Computed values

KCN (space group R3m); DFT-r2SCAN; mean atomic volume 19.3 Å^3/atom
orthorhombic Cu1 Pb3 (space group Cmce), non-spin-polarized; r2SCAN+rVV10; mean atomic volume 25.4 Å^3/atom
cubic K1 Na1 P1 Rb1 (space group F4̄3m); DFT-r2SCAN; mean atomic volume 28.2 Å^3/atom
orthorhombic Ni2 Ti5 Zn4 (space group Pbam); DFT-r2SCAN; mean atomic volume 14.5 Å^3/atom
Mo8Tc16AlSi7H (space group Cm), no spin; DFT-r2SCAN; mean atomic volume 13.6 Å^3/atom
hcp Pd (space group P63/mmc); DFT-r2SCAN; mean atomic volume 15.1 Å^3/atom [measured: Pd (Fm-3m): volume = 14.71 Å³/atom (diffraction)]
HfCoSi2 (space group Immm); DFT-r2SCAN; mean atomic volume 13.7 Å^3/atom
monoclinic S2 Sr1 Te1 (space group C2/c); r2SCAN+rVV10; mean atomic volume 28.1 Å^3/atom
monoclinic C₃H₆N₂S (space group P2₁/c), 2 GPa; rVV10; mean atomic volume 8.5 Å^3/atom [measured: C3H6N2S (P21/c) at ambient pressure: volume = 9.55 Å³/atom (120 K, diffraction)]
W3N2 (space group R-3m); vdW-DF-cx; mean atomic volume 11.2 Å^3/atom
Ti2Al2C (space group P-3m1); r2SCAN+rVV10; mean atomic volume 14.2 Å^3/atom
orthorhombic Co1 Pt5 Rh6 (space group Immm); DFT-r2SCAN; mean atomic volume 14.2 Å^3/atom
NiNpSn2O8 (space group Cmmm); r2SCAN+U; mean atomic volume 12.4 Å^3/atom
tetragonal Mn8 Sn1 (space group I4/mmm), under uniaxial strain of -1% in the [001] direction; DFT-PBEsol; mean atomic volume 11.4 Å^3/atom
tetragonal Ce3 Cr2 N6 (space group I4/mmm); DFT-r2SCAN; mean atomic volume 12.5 Å^3/atom
Mo; DFT (LDA); mean atomic volume 15.1 Å^3/atom [measured: volume = 15.58 Å³/atom (diffraction)]
cubic As4 Sn3 (space group I4̄3d); PET-OMat-S (machine-learned potential); mean atomic volume 28.1 Å^3/atom
monoclinic Au1 Np1 O5 (space group C2/m); DFT-r2SCAN; mean atomic volume 15.8 Å^3/atom
trigonal Ca2 Lu1 S3 (space group P3̄m1); optB88-vdW; mean atomic volume 21.6 Å^3/atom
tetragonal Fe5 Ni3 Pt1 Zn1 (space group P4mm); PET-OMat-S (machine-learned potential); mean atomic volume 12.1 Å^3/atom
triclinic C₁₄H₁₈Br₂At₂N₂ (space group P1̄); r2SCAN+D4; mean atomic volume 12.4 Å^3/atom
orthorhombic As1 P3 Pd2 Sr1 (space group Imm2), ε_biax = +1.6% in the (010) plane; DFT-HSE06; mean atomic volume 20.6 Å^3/atom
monoclinic Al1 Ba2 Pt2 (space group C2/c); DFT-r2SCAN; mean atomic volume 26.2 Å^3/atom
monoclinic Er1 K2 Tb1 Te4 (space group P2/m); r2SCAN+rVV10; mean atomic volume 34.6 Å^3/atom